DFT results

[PET-MAD-S 1.6 (machine-learned potential)] AuAg₂AsCl₆ (Fm3̄m): wavenumber of the lowest-lying optical phonon at the Brillouin zone centre (negative if imaginary) = -115.7 1/cm
[PBEsol] anatase TiO₂: wavenumber of the lowest-lying optical phonon at the Brillouin zone centre (negative if imaginary) = 139.6 1/cm, mean phonon thermal conductivity κph at a temperature of 300 K = 9.426 W/(m·K), κph(300 K) perpendicular to the c axis = 11.29 W/(m·K), lattice thermal conductivity in the c direction at 300 K = 5.694 W/(m·K), direction-averaged lattice contribution to the thermal conductivity at 300 K with every element isotopically pure = 9.455 W/(m·K) [experiment: TiO2 (I41/amd): thermal conductivity = 13.9 W/(m K) (film, 345 nm, in the basal plane, 295 K, beam-offset time-domain thermoreflectance), thermal conductivity = 4.3 W/(m K) (film, 345 nm, along c, 295 K, time-domain thermoreflectance); TiO2 (anatase, I41/amd): thermal conductivity = 5.7 W/(m K) (300 nm polycrystalline sputtered film, through-thickness, electrical conductivity below 3 S/m, pulsed light heating thermoreflectance)]